{"formula": "H2C2N (Pna21, 40 atoms per cell, 250 K, diffraction)", "source": "experimental", "volume of the unit cell [Å³]": 420}
{"formula": "PrH4C6N2O7 (C2/c, 160 atoms per cell, 293 K, diffraction)", "source": "experimental", "volume of the unit cell [Å³]": 1920}